First-principles data

Ag2LiGe [Fm-3m]; PET-OMAD-S (machine-learned potential); lowest optical phonon at the zone centre (negative if imaginary): 90.43 cm⁻¹; mean linear thermal expansion coefficient at 300 K: 25.71 10⁻⁶/K; mean Grüneisen parameter at 300 K: 2.392; heat capacity at constant pressure at 300 K: 98.80 J/(mol K); entropy at 298.15 K: 158.64 J/(mol K)
K2HF [P4/mmm]; PET-OMAD-S (machine-learned potential); mean linear thermal expansion coefficient at 300 K: 38.34 10⁻⁶/K; mean Grüneisen parameter at 300 K: 1.389; heat capacity at constant pressure at 300 K: 87.52 J/(mol K); entropy at 298.15 K: 121.64 J/(mol K)
La2PbSe4 [I-42d]; a learned potential, harmonic, on a structure that the potential relaxed and DFT didn't; ratio of the lowest phonon gap's upper edge to its lower (1 if there is no gap) by a learned potential: 1; zero-point energy by a learned potential: 20.8 meV per atom; vibrational entropy at 298 K by a learned potential: 301.7 J/(mol K)
BiTlTeSe [C2/m]; DFT (PBEsol); mean linear thermal expansion coefficient at 300 K: 20.00 10⁻⁶/K; mean Grüneisen parameter at 300 K: 1.734; heat capacity at constant pressure at 300 K: 101.52 J/(mol K); entropy at 298.15 K: 211.88 J/(mol K)
AgLi2AsSe4 [I-42m]; a learned potential, harmonic, on a structure that the potential relaxed and DFT didn't; ratio of the lowest phonon gap's upper edge to its lower (1 if there is no gap) by a learned potential: 1.28; zero-point energy by a learned potential: 36.0 meV per atom; vibrational entropy at 298 K by a learned potential: 284.8 J/(mol K)
ZnCu2Mg2Si [Cmcm]; PET-MAD corrected by r2SCAN, by thermodynamic integration; heat of fusion by a potential corrected by DFT: 101.4 kJ/mol; change of volume on melting by a potential corrected by DFT: 9.5 %
ordered Cs0.5Rb0.25K0.25O [P-6m2], temperature: 300; PET-OMAD, anharmonic (SCPH), at 300 K (on a structure that the potential relaxed and DFT didn't); volume at 300 K by SCPH in a learned potential: 22.47 Å³ per atom; vibrational entropy at 300 K by SCPH in a learned potential: 75.8 J/(mol K)
rocksalt sodium fluoride (NaF) [Fm-3m]; DFT (LDA); mean linear thermal expansion coefficient at 300 K: 26.08 10⁻⁶/K; mean Grüneisen parameter at 300 K: 1.523; heat capacity at constant pressure at 300 K: 45.88 J/(mol K); entropy at 298.15 K: 47.32 J/(mol K); vs experimental value: linear thermal expansion coefficient = 36 10⁻⁶/K (NaCl type), Grüneisen parameter = 1.72 (298.15 K, thermodynamic), heat capacity = 11 cal/(mol K) (298 K), standard entropy = 51.3 J/(mol K) (villiaumite)
ZrBeSi [P63/mmc]; DFT (PBEsol); entropy at 298.15 K: 55.29 J/(mol K)
tantalum monoxide (TaO) [Pm-3m]; PBEsol, quasi-harmonic to first order, at constant pressure; heat capacity at constant pressure at 300 K by PBEsol: 41.0 J/(mol K)
In4P3Bi [I-42m]; DFT (PBEsol); lowest optical phonon at the zone centre (negative if imaginary): 43.40 cm⁻¹; heat capacity at constant pressure at 300 K: 186.00 J/(mol K); entropy at 298.15 K: 298.08 J/(mol K)
Ag2BaTe2 [Pnma], temperature: 600; self-consistent phonons (a learned potential corrected by r2SCAN, on DFT's structure as the potential relaxed it when warm); lowest static frequency in the superlattice at 600 K by SCPH in a potential corrected to r2SCAN: 16 cm⁻¹; static frequency of the softest mode that doubles the cell at 600 K by SCPH in a potential corrected to r2SCAN: 16 cm⁻¹; static frequency of the lowest optical mode at Γ at 600 K by SCPH in a potential corrected to r2SCAN: 19 cm⁻¹; anharmonicity σ at 600 K by SCPH in a potential corrected to r2SCAN: 0.51; vibrational free energy at 600 K by SCPH in a potential corrected to r2SCAN: -268.2 meV per atom; vibrational entropy at 600 K by SCPH in a potential corrected to r2SCAN: 339.5 J/(mol K)
calcium hexaboride (CaB6) [Pm-3m]; DFT (PBEsol); lowest optical phonon at the zone centre (negative if imaginary): 124.3 cm⁻¹; mean linear thermal expansion coefficient at 300 K: 5.485 10⁻⁶/K; mean Grüneisen parameter at 300 K: 1.135; heat capacity at constant pressure at 300 K: 94.85 J/(mol K); entropy at 298.15 K: 84.56 J/(mol K); vs experimental value: linear thermal expansion coefficient = 6.5 10⁻⁶/K (293 to 1073 K), standard entropy = 18.47 cal/(mol K) (298 K)
alpha-tin (Sn); PET-OMAD-S (machine-learned potential); heat capacity at constant pressure at 300 K: 24.20 J/(mol K); entropy at 298.15 K: 45.30 J/(mol K); vs experimental value: heat capacity = 26 J/(mol K) (grey, 298 K), standard entropy = 44.14 J/(mol K) (grey, 298 K)
BaCuScTe3 [Cmcm], temperature: 300; self-consistent phonons (a learned potential corrected by r2SCAN, on DFT's structure as the potential relaxed it when warm); vibrational entropy at 300 K by SCPH in a potential corrected to r2SCAN: 264.6 J/(mol K); temperature from which it is stable by SCPH in a potential corrected to r2SCAN: 0.0 K; anharmonicity σ, without zero-point motion, at 300 K by SCPH in a potential corrected to r2SCAN: 0.29
PbTlBaH [P3m1], element: Ba; PET-OMAD, harmonic, at constant volume, on a structure that the potential relaxed and DFT didn't; harmonic heat capacity at 298 K by a learned potential: 86.8 J/(mol K)
Ru3YB2 [P6/mmm]; DFT (PBEsol); mean linear thermal expansion coefficient at 300 K: 7.610 10⁻⁶/K; mean Grüneisen parameter at 300 K: 2.008; heat capacity at constant pressure at 300 K: 129.72 J/(mol K); entropy at 298.15 K: 156.18 J/(mol K)
ZnSrPF [P4/nmm], element: Zn; PBEsol, harmonic; ratio of the lowest phonon gap's upper edge to its lower (1 if there is no gap) by PBEsol: 1.09; zero-point energy by PBEsol: 35.5 meV per atom; vibrational entropy at 298 K by PBEsol: 123.2 J/(mol K); harmonic heat capacity at 298 K by PBEsol: 92.0 J/(mol K); mean frequency of Zn's vibrations by PBEsol: 137 cm⁻¹; root-mean-square displacement of Zn along one axis at 298 K by PBEsol: 0.099 Å
C15 Mo2Zr; DFT (PBEsol); lowest optical phonon at the zone centre (negative if imaginary): 170.4 cm⁻¹; mean linear thermal expansion coefficient at 300 K: 5.025 10⁻⁶/K; mean Grüneisen parameter at 300 K: 1.379; heat capacity at constant pressure at 300 K: 71.88 J/(mol K); entropy at 298.15 K: 93.75 J/(mol K)
Tl2PdSnSe4 [I4/mcm], element: Tl; r2SCAN+rVV10, harmonic; ratio of the lowest phonon gap's upper edge to its lower (1 if there is no gap) by r2SCAN: 1.21; zero-point energy by r2SCAN: 20.7 meV per atom; vibrational entropy at 298 K by r2SCAN: 377.6 J/(mol K); mean frequency of Tl's vibrations by r2SCAN: 40 cm⁻¹; mean force constant of Tl by r2SCAN: 24 N/m; root-mean-square displacement of Tl along one axis at 0 K by r2SCAN: 0.0492 Å
cristobalite-like boron phosphate (BPO4); PET-OMAD-S (machine-learned potential); lowest optical phonon at the zone centre (negative if imaginary): 223.1 cm⁻¹; mean linear thermal expansion coefficient at 300 K: 3.540 10⁻⁶/K; thermal expansion coefficient across the c axis at 300 K: 5.604 10⁻⁶/K; thermal expansion coefficient along the c axis at 300 K: -0.588 10⁻⁶/K; mean Grüneisen parameter at 300 K: 0.264; heat capacity at constant pressure at 300 K: 80.16 J/(mol K); vs experimental value: linear thermal expansion coefficient = 9.4 10⁻⁶/K (powder, 298 to 1173 K, high-temperature X-ray diffraction), linear thermal expansion coefficient = 12.9 10⁻⁶/K (powder, in the basal plane, 298 to 1173 K, high-temperature X-ray diffraction), linear thermal expansion coefficient = 2.1 10⁻⁶/K (low-cristobalite type, along c, 298 to 1173 K, powder XRD)
KBSe2 [C2/c], element: K; a learned potential, harmonic, on a structure that the potential relaxed and DFT didn't; zero-point energy by a learned potential: 46.5 meV per atom; vibrational entropy at 298 K by a learned potential: 118.8 J/(mol K); mean frequency of K's vibrations by a learned potential: 119 cm⁻¹; root-mean-square displacement of K along one axis at 298 K by a learned potential: 0.132 Å
ErNiH3 [Pm-3m]; r2SCAN, harmonic; vibrational entropy at 298 K by r2SCAN: 90.5 J/(mol K); lowest phonon among the waves that double the cell (negative if imaginary) by r2SCAN: 72 cm⁻¹; highest phonon at Γ without the LO shift by r2SCAN: 1183 cm⁻¹; mean phonon frequency by r2SCAN: 576 cm⁻¹; zero-point energy by r2SCAN: 107.1 meV per atom; most imaginary phonon (negative, or 0 if there is none) by r2SCAN: 0 cm⁻¹
BiTeO3F [P21]; a learned potential, harmonic, on a structure that the potential relaxed and DFT didn't; ratio of the lowest phonon gap's upper edge to its lower (1 if there is no gap) by a learned potential: 1.33; zero-point energy by a learned potential: 54.6 meV per atom; vibrational entropy at 298 K by a learned potential: 157.2 J/(mol K)